{"compound": "C54 TiSi2", "space_group": "Fddd", "system": "under uniaxial strain of +0.75% in the [010] direction", "experimental value": "unstrained TiSi2 (Fddd): resistivity = 15 μΩ cm (bulk)", "method": "GGA-PBEsol", "ρ(300 K) [uOhm cm]": 11.2}
{"compound": "Hf2Ta2Cu3", "space_group": "P6/mmm", "method": "r²SCAN", "D_calc [g cm⁻³]": 13.41, "atomization energy per atom [eV per atom]": 5.82, "density of states at the Fermi level [per eV per atom]": 0.85}
{"compound": "CsPt2O4", "space_group": "I41/a", "method": "GGA-PBEsol", "D_calc [g cm⁻³]": 8.24, "density of states at the Fermi level [per eV per atom]": 0.52}
{"compound": "NdNiGe", "space_group": "Pnma", "system": "(101) surface, no spin", "method": "r²SCAN", "surface energy [J m⁻²]": 0.87}
{"compound": "SnSiSSe3", "system": "atomically thin sheet", "method": "r²SCAN", "remark": "doubtful", "electron affinity (EA) [eV]": 5.61}
{"compound": "LaRhBi", "space_group": "Pnma", "method": "r²SCAN", "shear modulus μ [GPa]": 25, "Young's modulus [GPa]": 69}
{"compound": "MnGaSb2O6", "space_group": "P1", "method": "r²SCAN+rVV10", "shear modulus μ [GPa]": 26, "Young's modulus [GPa]": 65}
{"compound": "RbNa2BaH5", "space_group": "C2", "method": "HSE", "calculated band-gap energy [eV]": 4.15}
{"compound": "ScO(OH)", "space_group": "Pmn21", "experimental value": "ScO(OH) (orthorhombic): formation enthalpy = -2.8328 eV/atom (298 K)", "method": "r²SCAN+rVV10", "formation energy per atom [eV per atom]": -2.85}
{"compound": "MnVN2", "space_group": "Cmcm", "method": "r²SCAN", "D_calc [g cm⁻³]": 6.27, "atomization energy per atom [eV per atom]": 5.25, "density of states at the Fermi level [per eV per atom]": 0.241}
{"compound": "zinc-blende GaSb", "space_group": "F-43m", "system": "at 0.5 GPa", "method": "GGA-PBE", "mean atomic volume [Å³ per atom]": 29.7}
{"compound": "Cs3Re3S4I4", "space_group": "Fm-3m", "experimental value": "volume = 35.50 Å³/atom (diffraction)", "method": "r²SCAN+rVV10", "mean atomic volume [Å³ per atom]": 35.2}
{"compound": "AgAl3", "space_group": "P-6m2", "method": "GGA-PBEsol", "θD^el [K]": 359.3}
{"compound": "MnRhPtSn", "space_group": "I-4m2", "method": "r²SCAN", "net magnetic moment μ [μ_B/atom]": 1.11}
{"compound": "Ti5Sn3S", "space_group": "P63/mcm", "method": "r²SCAN", "r2SCAN square-wire resistivity ρ (w = 8 nm, T = 300 K) [uOhm cm]": 60.3}
{"compound": "layered LiRhO2", "method": "GGA-PBEsol", "mean atomic volume [Å³ per atom]": 9.3}
{"compound": "AgAsS", "space_group": "Pnma", "method": "r²SCAN", "D_calc [g cm⁻³]": 5.08, "decomposition energy ΔEd (compound minus competing phases) [meV per atom]": 17, "atomization energy per atom [eV per atom]": 3.02}
{"compound": "Tl3BiSe3", "space_group": "R3m", "method": "r²SCAN with spin-orbit coupling", "valley splitting energy at the top of the valence band with the r2SCAN meta-GGA [meV]": 0.000}
{"compound": "K3Li2Au", "space_group": "P4/nmm", "method": "r²SCAN", "mean atomic volume [Å³ per atom]": 45.8}
{"compound": "MoRu3", "space_group": "P-6m2", "method": "GGA-PBEsol", "phonon-limited in-plane resistivity ρab at 300 K [uOhm cm]": 14.62, "phonon resistivity ρph parallel to c at T = 300 K [uOhm cm]": 19.54, "electron-phonon coupling constant λ": 0.732, "electronic mean free path ℓ at 300 K [nm]": 4.406}
{"compound": "Lu3RhPd2Sn3", "space_group": "P-62m", "method": "r²SCAN", "mean atomic volume [Å³ per atom]": 20.5}
{"compound": "Cs3AsO4", "space_group": "Pnma", "method": "r²SCAN+rVV10", "net magnetic moment μ [μ_B/atom]": 0.00}
{"compound": "Mo3Ag", "space_group": "Pm-3m", "method": "GGA-PBEsol", "elastic stiffness constant C44 [GPa]": 162.6, "ħω_p (directional average) [eV]": 6.783, "direction-averaged ρλ [10⁻¹⁶ Ω m²]": 7.401, "Poisson's ratio (Voigt–Reuss–Hill average)": 0.324, "longitudinal sound velocity vl (polycrystalline) [km s⁻¹]": 5.917, "polycrystalline shear wave velocity [km s⁻¹]": 3.018}
{"compound": "Ag3Rh", "space_group": "Pm-3m", "method": "GGA-PBEsol", "density of states N(E) averaged over approximately EF ± 0.4 eV [states/eV per atom]": 0.735, "max. Γ phonon freq. (computed cell) [1/cm]": 201.8, "enthalpy of mixing ΔH_mix with respect to pure Fm-3m rhodium and Fm-3m silver [meV per atom]": 237.7}
{"compound": "Tl2O", "space_group": "P42/mnm", "experimental value": "Tl2O (R-3m): density = 10.45 g/cm³", "method": "rev-vdW-DF2", "D_calc [g cm⁻³]": 7.05, "decomposition energy ΔEd (compound minus competing phases) [meV per atom]": 227}
{"compound": "carbon-doped GaP with a dopant concentration of 10^17.75 cm⁻³, annealed at 500 °C after growth at 1000 °C, an anion share of 0 and a hydrogen pressure of 10^−2 bar", "method": "VASP (PBEsol)", "remark": "in holes, at the solubility limit", "log₁₀(doping limit/cm⁻³)": 16.60}
{"compound": "Tb5Al4C6H2", "space_group": "R-3m", "method": "r²SCAN", "D_calc [g cm⁻³]": 6.96, "decomposition energy ΔEd (compound minus competing phases) [meV per atom]": 16, "density of states at the Fermi level [per eV per atom]": 0.12}
{"compound": "(001)-oriented BaAgP surface", "space_group": "P4/nmm", "method": "r²SCAN+rVV10", "surface energy [J m⁻²]": 0.42}
{"compound": "WOsB2", "space_group": "Pmc21", "method": "r²SCAN", "D_calc [g cm⁻³]": 16.23, "decomposition energy ΔEd (compound minus competing phases) [meV per atom]": 248, "atomization energy per atom [eV per atom]": 7.19, "density of states at the Fermi level [per eV per atom]": 0.44}
{"compound": "RbFeO2", "space_group": "Ima2", "experimental value": "RbFeO2 (Pbca): ordered moment = 3.925 μB (for Fe, neutron powder diffraction)", "method": "r²SCAN+U", "largest local moment [Bohr magnetons]": 3.67, "Js [T]": 0.00, "energetic preference for ferromagnetism over the lowest-lying alternative ordering [meV per magnetic atom]": -338.2}
{"compound": "Li6Ca5In4Cl20", "space_group": "P-3", "method": "HSE", "calculated band-gap energy [eV]": 4.64}
{"compound": "CaZn2Sb2", "space_group": "P-3m1", "system": "-1.5% biaxial strain in the (0001) plane", "experimental value": "unstrained CaZn2Sb2 (P-3m1): volume = 25.50 Å³/atom (diffraction)", "method": "DFT-LDA", "mean atomic volume [Å³ per atom]": 23.6}